First-principles data

LaCuTe2 (P3m1)
functional: r2SCAN meta-GGA
electronic contribution to the dielectric constant: 10.51

SrPd5 intermetallic (P6/mmm)
functional: DFT (PBEsol)
ρ: 9.489 g/cm3
⟨dNN⟩: 2.743 Å
lattice parameter a: 5.360 Å
c-axis lattice parameter: 4.358 Å
avg. 1NN shell distance (Pd site): 2.675 Å
observed: density 9.266 g/cm³ (Cu5Ca type), a = 5.383, c = 4.392 Å (diffraction)

ThHfPt2 intermetallic (Pmn21), non-spin-polarized
functional: r2SCAN meta-GGA
ρ: 15.48 g/cm3
cohesive energy: 7.14 eV atom⁻¹
N(EF): 0.652 per eV per atom

rhombohedral perovskite cesium germanium chloride
functional: r2SCAN+rVV10
calculated smallest direct gap: 1.98 eV

(110)-oriented CsCl-type cesium hydride surface (Pm-3m), 16.3 Å thick film
functional: PBE+D3(BJ)
surface electron affinity χ: 0.5 eV

Fe(OH)2Cl·H2O (P1)
functional: r2SCAN meta-GGA
ρ: 2.36 g/cm3
energy above the convex hull of competing phases: 64 meV/atom
cohesive energy: 3.76 eV atom⁻¹

L1₁-ordered CuPt
functional: DFT (PBE)
c-axis resistivity–mean free path product: 14.73 10⁻¹⁶ Ω m²

CaNi4In intermetallic (F-43m), non-spin-polarized
functional: r2SCAN meta-GGA
formation enthalpy: -0.2 eV atom⁻¹